Calculated properties

formula; space group; functional; remark; ΔE_f [eV/atom]; measured
O8Sr2Ti3; Cmmm, #65; r2SCANh; -; -3.41; -
Cd4HgS6Zn; P3m1, #156; DFT-LDA; doubtful: it includes the strain energy of another functional's geometry; -0.62; -
Si3P4; Fd-3m; r2SCAN+rVV10; -; -0.02; -
HfMn4Sc5; P4/mmm, #123; r2SCAN meta-GGA; -; -0.03; -
YIrCu; Imma; r2SCAN meta-GGA; -; -0.60; -
MoTa4Te10; R3m, #160; rVV10; -; -0.22; -
NiAs-type TiSb; P63/mmc; DFT-LDA; -; -0.52; formation enthalpy = -127 kJ/mol (at 298 K, by direct synthesis calorimetry)
Te4V3; P6_3/m, #176; r2SCAN meta-GGA; -; -0.34; -
Zr2PtBe2; P4/mbm; r2SCAN meta-GGA; -; -0.65; -
Ba2Cu2Si; R-3m, #166; r2SCAN+rVV10; -; -0.21; -
Ca(OH)2; P-3m1; vdW-DF2; -; -2.05; formation enthalpy = -987.2 kJ/mol (298 K)
V4W3Ru; Pmmm; r2SCAN meta-GGA; -; -0.20; -
AuNiSn; I4/mmm, #139; DFT (PBEsol); -; -0.15; -
GaH6Y; R-3m, #166; DFT-LDA; -; -0.25; -
Ca2Mo2O12Ra3Sr; P-4m2, #115; r2SCAN meta-GGA; -; -2.88; -
Zn3Mn3Se2Te4; P3m1; r2SCAN meta-GGA; doubtful: it includes the strain energy of another functional's geometry; -0.60; -